Q: What does WC give for Ca4AsS2Cl [I4/mmm]?
A: The heat of formation is -2.08 eV atom⁻¹.

Task: estimate the HSE06 hybrid DFT result for monoclinic Al$_{3}$GaP$_{3}$Sb [Cm] (under an applied pressure of 2 GPa).
Answer: min. optical phonon freq. at Γ (imag. as negative) 62.82 cm⁻¹

Task: estimate the r2SCAN+rVV10 result for amorphous Si$_{26.3}$Ca$_{14.8}$O$_{41.8}$N$_{17.1}$ (remark: a learned potential made the glass; this method failed its lab check; its conductivities tend to be low).
Answer: Allen–Feldman thermal conductivity κ$_{AF}$ at T = 600 K 1.04 W/(m K)

Task: estimate the r2SCAN+U result for BaNdFe2O5 [Pmma].
Answer: mean atomic volume 13.6 Å³ per atom
Measurements on BaNdFe2O5 (P4/mmm) find a volume of 13.35 Å³/atom (diffraction).

Q: What does r2SCAN meta-GGA give for PdAg2Au3 [Fddd]?
A: The real relative permittivity (n² − k²) at 633 nm is -8.9 and the imaginary part of the dielectric function at 633 nm is 11.

Task: estimate the r2SCAN+rVV10 result for monoclinic AuLaS$_{2}$ [Pc].
Answer: conduction-band density-of-states effective mass 0.58 mₑ, effective conduction band density of states (300 K) 1.1e+19 per cm³, energy separation to the next conduction band 0.69 eV, m$_{h}$ 1.1 mₑ, effective hole mass for density of states calculations 1.1 mₑ and effective density of states in the valence band at 300 K 2.9e+19 per cm³

Task: estimate the r2SCAN with spin–orbit coupling result for monoclinic IrBr$_{3}$ [C2/m].
Answer: largest principal value of the undoped σ/τ tensor at 900 K 0.00047 ×10¹⁸ per Ω m s, undoped σ/τ along the second-best conducting axis at 900 K 0.00035 ×10¹⁸ per Ω m s and σ/τ (no doping, third principal direction, T = 900 K) 0.00029 ×10¹⁸ per Ω m s

Task: estimate the r2SCAN meta-GGA result for orthorhombic NbHfB$_{3}$ [Cmcm].
Answer: theoretical E$_{gap}$ with SO coupling 0.00 eV

Q: What does r2SCAN meta-GGA give for the (10-11) 1T-VLiS$_{2}$ surface (top layer half a layer of Li, then S)?
A: The outward shift δz of outer Li atoms with respect to mid-slab is -0.41 angstrom.

Q: What does r2SCAN meta-GGA give for amorphous Al-Ca-P-O (cation ratio Al:Ca:P = 52:25:23) (remark: a learned potential made the glass)?
A: The zero-frequency dielectric constant is 7.44.

Task: estimate the PBEsol+DMFT result for the (010) monoclinic TiCuTlTe$_{3}$ surface [P2$_{1}$/m] (3.9 Å thick layer).
Answer: largest screened d-shell local moment in the paramagnetic phase 0.062 Bohr magnetons and largest instantaneous d-electron local moment 1.555 Bohr magnetons

Task: estimate the DFT (PBE) result for NaCl-type CsH.
Answer: heat of formation -0.16 eV atom⁻¹
In experiments on CsH (Fm-3m), the formation enthalpy is -54.2 kJ/mol (at 298 K, from a table of recommended values).

Q: What does r2SCAN meta-GGA give for rhombohedral Nb$_{4}$SnBa$_{6}$O$_{18}$ [R-3m] (calculated at 300 K)?
A: The a-axis lattice thermal conductivity is 3.3 W/(m K), the lattice thermal conductivity along the b axis is 3.3 W/(m K) and the κ$_{L}$,c is 2.2 W/(m K).

Q: What does r2SCAN meta-GGA give for cubic AlCe [Pm-3m]?
A: The mean atomic volume is 25.6 Å³ per atom.

Task: estimate the r2SCAN meta-GGA result for tetragonal Li$_{12}$Na$_{2}$KCsSi$_{4}$O$_{16}$ [I4/m].
Answer: electron Fröhlich coupling constant 3.38, electron-polaron binding energy E$_{b}$ 198 meV, electron polaron mass 1.1 mₑ, Fröhlich α (holes) 9.10 and effective longitudinal optical phonon frequency 56 meV

Task: estimate the r2SCAN+rVV10 result for CdZnTe$_{2}$ (100) (P-4m2) [zincblende (110)]/RbLaO$_{2}$ (10-14) (R-3m).
Answer: work of separation 0.450 J m⁻², shortest interatomic distance across the interface 1.87 angstrom and interface dipole potential step ΔV 1.69 eV